Simulation summary

KAg2Cl3 (Immm)
functional: GAM
incompressibility: 22 GPa

RhPdPt (Pmmn)
functional: r²SCAN
spectral reflectance R(λ) at 450 nm: 74 %
spectral reflectance R(λ) at 550 nm: 79 %
spectral reflectance R(λ) at 633 nm: 81 %
spectral reflectance R(λ) at 650 nm: 81 %

MgCrTeO₆ (P3̄1c)
functional: r²SCAN
absolute local spin moment on Cr including SOC: 1.99 Bohr magnetons
net spin moment with SOC: 2.00 μB per formula unit

MgSc₂VO₆ (P1)
functional: HSE06
theoretical band gap: 3.0 eV

TiRh₂Cu (P4/mmm)
functional: r²SCAN
incompressibility: 220 GPa

Li₂CrO₂ (P3̄m1)
functional: r²SCAN
remark: not the ground state
volumetric mass density: 2.550 g/cm3
average nearest-neighbor distance ⟨dNN⟩: 1.798 Å
lattice constant a: 3.000 Å
unit-cell parameter c: 8.177 Å
mean first-shell distance at the Li site: 1.747 Å

Rb₂KFeF₆ (Fm3̄m), (111) surface plane, top layer half a plane of K, then Rb
functional: r²SCAN+U
theoretical surface band gap: 3.86 eV

Ca2GaAlO5 (Ima2)
functional: r²SCAN
ion-clamped dielectric constant: 3.40
min ω_opt(Γ): 103 1/cm
highest optical phonon frequency for q → 0 including the nonanalytic term: 893 1/cm

I-Cu2WS4 (I-42m)
functional: an optimally tuned hybrid with spin-orbit coupling
theoretical band gap: 2.6 eV
observed: band gap 2.1 eV (powder, diffuse reflectance)

Y2NiIrGa4 (Amm2)
functional: r²SCAN
colour parameter L*: 78
colour parameter a*: -1
CIE b*: 8
CIELAB chroma C*: 8

YCu₃Rh₄O₁₂ (Im3̄)
functional: r²SCAN
atomic volume: 10 Å³ per atom

Bi₂SeS₂ (R3̄m)
functional: r²SCAN+D4
modulus of rigidity (G): 19 GPa
elastic modulus (E): 48 GPa

Ag2GeS3 (Cmc21), Ag migration by the vacancy mechanism, charge: 1, path: the easiest
functional: HSE06 on a learned potential's paths
migration energy: 0.31 eV

In₄AsP₃ (Amm2)
functional: r²SCAN
average total dielectric constant (electronic + ionic): 13.2
average polar optical phonon (POP) energy: 39 meV
average phonon energy: 24 meV

V₂Mn₃Al (Cmmm)
functional: TM
remark: doubtful: it includes the strain energy of another functional's geometry
enthalpy of formation: -0.2 eV/atom

Ti₃WC₄ (I4/mmm)
functional: r²SCAN
colour parameter L*: 68
colour parameter a*: -1
CIE b*: -6
CIELAB chroma C*: 6

LiSn₂Te₃ (P4/mmm)
functional: r²SCAN
modulus of rigidity (G): 16 GPa
elastic modulus (E): 43 GPa

BaMo₃Se₃ (P6₃/m)
functional: r²SCAN
stiffness matrix element C11: 77.7 GPa
stiffness matrix element C12: 40.9 GPa
stiffness matrix element C13: 31.1 GPa
stiffness matrix element C33: 221 GPa
stiffness matrix element C44: 38.4 GPa

CoPtTe4 (P2/m)
functional: r²SCAN+rVV10
atomic volume: 24 Å³ per atom

MgNiSi₂O₆ (C2/c), T = 300 K
functional: r²SCAN+U
κ_lat: 13 W/(m K)
phonon thermal conductivity of the isotopically pure crystal: 13 W/(m K)
phonon thermal conductivity for a grain size of 100 nm: 7.8 W/(m K)
phonon thermal diffusivity Dph: 4.7 mm²/s
isochoric volumetric heat capacity: 2.70 MJ/(m³ K)
heat-capacity-weighted anharmonic linewidth (% of frequency): 0.98

Ta₂Co₂AlSb (I4̄2d)
functional: r²SCAN shifted to the HSE06 gap
theoretical optical absorption onset relative to Eg: 0.30 eV
E_onset (direct absorption, α = 10/μm): 2.04 eV
optical absorption coefficient for vertical transitions at a wavelength of 589 nm: 13 per μm
ideal PCE at 0.5 μm absorber thickness (direct transitions only): 25.2 %

cubic Sc2O3 (Ia-3)
functional: r²SCAN
Vzz(O): 1.48 ×10²¹ V/m²
EFG asymmetry (O): 0.69
O NQCC (absolute value): 0.913 MHz
O NQR frequency ν_NQR (highest line): 0.255 MHz

Ru₂O₅ (C2/c), (201̄) surface plane, top layer O (out of 5 O), then half a plane of Ru, 4 O (out of 5 O) and 2 Ru
functional: r²SCAN
surface energy per unit area: 1.1 J/m^2

AuSb₄Te₇ (P3̄m1)
functional: r²SCAN+rVV10
interband ε2 at 3 eV: 17
interband ε2 at 5 eV: 2.7

C14H6Br2O2 (P-1)
functional: HSE06+D3(BJ)
theoretical minimum direct energy gap: 2.223 eV

PbRe₂O₆ (P3̄1m)
functional: r²SCAN
remark: doubtful
maximum site-projected spin moment: 1.224 Bohr magnetons

Ca₃SbP (Pnma)
functional: HSE06
ion-clamped dielectric constant: 7.54
refr. index: 2.75
birefringence δ: 0.052
normal-incidence reflectivity from ε∞: 0.217
electronic contribution to the polarizability: 24.8 Å³ per formula unit

CuSnF₆ (P3̄1c)
functional: SevenNet-l3i5 (machine-learned potential)
enthalpy of formation: -2.1 eV/atom

SmMo₂SbO₉ (C2/c)
functional: r²SCAN
hole effective mass mh* at 6° to the [101̄] axis: 6.1 m0
hole effective mass mh* at 7° to the [101] axis: 18 m0
mh* along b: 44 m0

Pd₉AuSn₂ (P4/mmm)
functional: r²SCAN
free-carrier plasma frequency: 3.77 eV
root-mean-square Fermi velocity: 3.38 ×10⁵ m/s
ρλ: 13.3 ×10⁻¹⁶ Ω m²
smallest intraband plasma frequency: 3.76 eV
ħω_p (max): 3.78 eV
resistivity × MFP along the best axis: 12.3 ×10⁻¹⁶ Ω m²

CsZn₂(BO₃)Cl₂ (R32)
functional: r²SCAN
remark: signs depend on the cell's orientation
electronic contribution to the Pockels coefficient r11: -0.41 pm/V
electronic contribution to the Pockels coefficient r41: 0.00 pm/V

Pt₉Cu₃B₅ (P6̄2m), neutral B_Pt (3-fold site), 34 atoms per supercell
functional: HSE06
DOS within ~0.4 eV of EF: 0.232 states/eV per atom